Crystal; Symmetry; System; lab value; Theory; Remark; Average volume per atom [A^3/atom]
TiTaCr; Imma, orthorhombic; -; -; r2SCAN; -; 16
Zn3Se2Te; P3m1, trigonal; -; -; PBEsol; -; 24
rock-salt HgSe; Fm-3m; -; HgSe (F-43m): volume 28.07 Å³/atom (diffraction); OFR2; -; 23
stannic pyrophosphate; P63/m, hexagonal; -; SnP2O7 (Pa-3): volume 14.04 Å³/atom (diffraction); HSE06; -; 14
half-Heusler TiNiGe; F-43m, cubic; -; -; r2SCAN; -; 15
ScFe3B2; P6/mmm, hexagonal; -; -; WC; -; 10
Al2BP3; Imm2, orthorhombic; -; -; LDA; -; 17
Ti4Zn; I4/mmm, tetragonal; -2.4% (100) biaxial strain; -; r2SCAN; -; 16
CsGaSe2; C2/c, monoclinic; -; -; r2SCAN; -; 35
FrIn(SeO4)2; P-3, trigonal; -; -; r2SCAN; -; 18
PbSi3O8; P2/m, monoclinic; -; -; PET-OMAD-S (machine-learned potential); -; 9
ordered Ga0.4Al0.6As; I-4m2, tetragonal; -; -; r²SCAN+SOC; -; 23
zinc telluride; -; -; volume 28.22 Å³/atom (diffraction); revTPSS; -; 28
In6PAs4Sb; Pmm2, orthorhombic; -; -; PBEsol; -; 29
Ba2AuGaP; P21/m, monoclinic; -; -; r²SCAN+rVV10; -; 30
Tl2LaYSe4; P2/m, monoclinic; -; -; r²SCAN+rVV10; -; 30
Eu2SI; R-3m, rhombohedral; -; -; r²SCAN+rVV10; -; 29
Y2Al3; Cmce; -; -; r2SCAN; -; 23
Sc3Bi2Te; C2/m, monoclinic; -; -; PET-OMat-S (machine-learned potential); -; 27
Cr23C6; Fm-3m, cubic; -; volume 10.41 Å³/atom (diffraction); PBE+D3; -; 10
Rb3BiBr6; Pnma, orthorhombic; -; -; r²SCAN+rVV10; -; 37
Y12Cu6Sn; Im-3; -; -; r2SCAN; -; 25
CsRb2TcO4; I-4, tetragonal; -; -; LDA; doubtful: it relaxed to a cell whose proportions differ from the given one's by over 8%; 20
Sc6SbTe2; Pnma; -; -; r2SCAN; -; 24